First-principles data

Q: What does GGA-PBEsol give for ZrCoNi<sub>6</sub> intermetallic (space group P4/mmm, tetragonal)?
A: The shear sound speed (polycrystalline) is 3.064 km/s and the Debye temperature (elastic) is 451.7 K.

Q: What does r2SCAN+rVV10 give for the magnesium aluminum iodide MgAl<sub>2</sub>I<sub>8</sub> (space group C2/m, monoclinic)?
A: The formation energy from the elements is -0.9 eV atom⁻¹.

Q: What does DD-RSH-CAM give for a H<sub>i</sub> center in magnesium cadmium sulfide MgCd<sub>4</sub>S<sub>5</sub> (space group I-4, tetragonal)?
A: The transition level (+1/−1) above E<sub>v</sub> is 2.68 eV and the transition level (+1/−1) below E<sub>c</sub> is 0.58 eV.

Task: estimate the r²SCAN result for NiAs-type NbS (space group P63/mmc).
Answer: principal EFG component V<sub>zz</sub> at the Nb site -0.16 ×10²¹ V/m², η<sub>Q</sub>(Nb) 0.00, Nb quadrupolar coupling constant C<sub>Q</sub> (absolute value) 1.24 MHz, frequency of the uppermost Nb NQR line 0.207 MHz, principal EFG component V<sub>zz</sub> at the S site 2.33 ×10²¹ V/m² and η<sub>Q</sub>(S) 0.00

Q: What does vdW-DF-cx give for zincblende magnesium sulfide?
A: The volume is 23 Å³/atom.
As measured, MgS (Fm-3m) has a volume of 17.61 Å³/atom (diffraction).

Q: What does r2SCAN with HSE06 band edges give for K on Ba's site in BaV8O21 (space group P-1)?
A: The unpaired electron count at charge +1 is 0.00, the unpaired electron count at charge 0 is 1 and the unpaired electron count at charge -1 is 0.00.

Q: What does HSE give for the magnesium silver scandium telluride MgAgScTe<sub>3</sub> (space group Cm, monoclinic)?
A: The calculated band gap is 2.2 eV.

Q: What does r²SCAN give for Cs2LaPu3O12 (space group C2/m)?
A: The m<sub>e</sub>* (DOS) is 3.5 m0, the effective density of states in the conduction band at 300 K is 1.7e+20 cm⁻³, the separation between the lowest conduction band and the next one of the same spin is 0.07 eV, the opposite-spin CB edge relative to the overall CB minimum is 0.37 eV, the hole eff. mass is 7.6 m0 and the hole density-of-states effective mass is 5.4 m0.

Q: What does r2SCAN+U give for CoKP<sub>3</sub>O<sub>9</sub> (space group P-6c2, hexagonal)?
A: The elastic modulus c<sub>11</sub> is 119 GPa, the elastic modulus c<sub>12</sub> is 40.7 GPa, the elastic modulus c<sub>13</sub> is 46.0 GPa, the elastic modulus c<sub>33</sub> is 110 GPa and the elastic modulus c<sub>44</sub> is 29.8 GPa.

Task: estimate the r2SCAN+SOC result for holes in Bi4V2O11 (space group Cm).
Answer: Seebeck coefficient α for a doping density of 1e+18/cm³ at 300 K 606 μV K⁻¹, Seebeck coefficient α for a doping density of 1e+19/cm³ at 300 K 409 μV K⁻¹, Seebeck coefficient α for a doping density of 1e+20/cm³ at 300 K 218 μV K⁻¹ and Seebeck coefficient α for a doping density of 1e+21/cm³ at 300 K 71 μV K⁻¹

Q: What does rVV10 give for a free-standing 2D crystal of SbTeCl (space group P3m1, trigonal) (number of layers: 3)?
A: The cleavage energy E<sub>cl</sub> is 0.5 J/m2.

Q: What does r²SCAN give for brookite titanium dioxide?
A: The r2SCAN gap without SOC is 2.74 eV.
Measurements on it find a band gap of 3.0 eV (brookite).

Task: estimate the mBEEF result for the AlCdSbSe(11-20) surface (space group R3m, rhombohedral) (thickness t = 19.5 Å) (remark: doubtful: it includes the strain energy of another functional's geometry).
Answer: surface energy σ 0.5 J/m2

Task: estimate the r²SCAN result for the barium copper gallium sulfide Ba<sub>2</sub>CuGaS<sub>4</sub> (space group P2<sub>1</sub>/m, monoclinic).
Answer: bulk elastic modulus 55 GPa

Task: estimate the r²SCAN result for SrMgZn<sub>2</sub>In<sub>2</sub> intermetallic (space group P-3m1, trigonal).
Answer: η<sub>Q</sub>(Zn) 0.00, Zn quadrupolar coupling constant C<sub>Q</sub> (absolute value) 14.2 MHz, frequency of the uppermost Zn NQR line 4.27 MHz, principal EFG component V<sub>zz</sub> at the In site 13.2 ×10²¹ V/m², η<sub>Q</sub>(In) 0.00 and In quadrupolar coupling constant C<sub>Q</sub> (absolute value) 246 MHz

Task: estimate the PET-OMAD-S (machine-learned potential) result for Pb<sub>2</sub>Cd<sub>2</sub>SSe<sub>3</sub> (space group P3m1, trigonal).
Answer: volume 32 Å³/atom